As1 Ba2 Br2 P1 in P1 (1 + 1 superlattice) was studied in r2SCAN meta-GGA (remark: doubtful: it includes the strain energy of another functional's geometry), where its energy of formation equals -1.14 eV/atom.

Within r2SCAN+rVV10, Br4 I1 Rb1 Sn2 in I4/mcm is found to have an energy of formation of -1.07 eV/atom.

Within r2SCAN meta-GGA, Fe2NiBe3 in R-3m is found to have a net moment of 0.83 μB/atom.

B4PN3 in P-43m was studied in DFT-LDA, where its volume equals 7.1 Å³/atom.

Within DFT (PBEsol), NiAs-type NiSb (+1.5% uniaxial strain along [0001]) is found to have a lowest optical phonon at the zone centre (negative if imaginary) of 136.3 cm⁻¹, a resistivity from phonons at 300 K (in the basal plane) of 7.882 μΩ cm, a resistivity from phonons at 300 K (along c) of 9.980 μΩ cm, an electron-phonon coupling constant λ of 0.274 and an electrons' mean free path at 300 K of 12.21 nm.

In3GaSe4 in P3m1 (+3.6% shear strain between [1-100] and [0001]) was studied in HSE06@PBE, where its computed band gap equals 0.94 eV.

Within DFT (PBE), CsTl in I4/mmm is found to have a density of 4.58 g/cm³, an energy above competing phases of 55 meV/atom, a cohesive energy of 1.44 eV/atom and a states at Fermi level of 0.08 per eV per atom.

Co1 Fe2 Mn1 Ni4 in Pmmm was studied in DFT (PBEsol), where its density equals 8.746 g/cm³, its mean distance to the nearest neighbour equals 2.441 Å, its lattice constant a equals 3.439 Å, its lattice constant b equals 3.577 Å, its lattice constant c equals 7.103 Å and its mean distance from the Mn site to its 12 nearest neighbours equals 2.521 Å.

N1 Ti1 W1 in P3m1 was studied in PET-OMat-S (machine-learned potential), where its shear modulus (Hill average) equals 111.3 GPa, its Young's modulus (Hill average) equals 288.7 GPa, its elastic constant C11 equals 408.5 GPa, its elastic constant C12 equals 120.7 GPa, its elastic constant C13 equals 168.9 GPa and its elastic constant C33 equals 406.1 GPa.

Br2 Rb1 Tl1 in R-3m was studied in r2SCAN+rVV10, where its bulk modulus equals 19 GPa.

Within HSE06 hybrid DFT, 3R-WSe2 in R3m is found to have a computed least direct gap of 2.07 eV. When WSe2 (P63/mmc) is measured, the smallest direct gap is 1.62 eV (spectroscopic ellipsometry).

Within r2SCAN meta-GGA, Pb2 Pt1 in Pnnm is found to have a net moment of 0.00 μB/atom.

Within DFT-LDA, Au1 Mg4 Rh3 in Im-3m is found to have a longitudinal speed of sound in a polycrystal of 4.999 km/s, a transverse speed of sound in a polycrystal of 2.674 km/s and an elastic Debye temperature of 363.1 K.

Within DFT (PBEsol), Ge1 Pb1 in F-43m is found to have a density of 7.362 g/cm³, a mean distance to the nearest neighbour of 2.737 Å, a lattice constant a of 6.320 Å and a mean distance from the Pb site to its 4 nearest neighbours of 2.737 Å.

Within r2SCAN+rVV10, H1 Ra2 in P3m1 is found to have an energy of formation of -0.24 eV/atom.

K2 Pt1 Se2 in Immm was studied in r2SCAN+rVV10, where its computed band gap equals 1.20 eV.

Ge3 Ni3 Pt1 Si1 in Pm (-3.6% biaxial strain in the (001) plane, other dimensions held) was studied in DFT (PBEsol), where its density of states within about 0.2 eV of the Fermi level equals 0.330 states/eV per atom, its energy relative to the unstrained cell equals 47.60 meV/atom and its mean in-plane stress, positive in tension equals -16.84 GPa.

Within r2SCAN meta-GGA, EuIrP in P213 is found to have an energy of formation of -1.22 eV/atom.

Within DFT (PBEsol), Br1 O3 Rb1 in R3m (-0.5% biaxial strain in the (0001) plane) is found to have a lowest optical phonon at the zone centre (negative if imaginary) of 75.52 cm⁻¹.

Ba2 Na1 O6 Pu1 in P21/c was studied in r2SCAN meta-GGA, where its density equals 6.74 g/cm³, its energy above competing phases equals -81 meV/atom and its cohesive energy equals 5.34 eV/atom.

Within r2SCAN meta-GGA, Ba2 Hf1 O6 Ti1 in Fm-3m is found to have a density of 7.29 g/cm³, an energy above competing phases of 5 meV/atom and a cohesive energy of 6.74 eV/atom.

Rb1 Te2 Y1 in R-3m was studied in HSE06 hybrid DFT, where its volume equals 37.6 Å³/atom.

Within r2SCAN meta-GGA, Mo1 W6 in R-3 (+3% biaxial strain in the (0001) plane) is found to have an energy relative to the unstrained cell of 47.86 meV/atom and a mean in-plane stress, positive in tension of 15.63 GPa.

Nb1 Ta1 W2 in P4/mmm was studied in r2SCAN meta-GGA, where its elastic Debye temperature equals 277.9 K.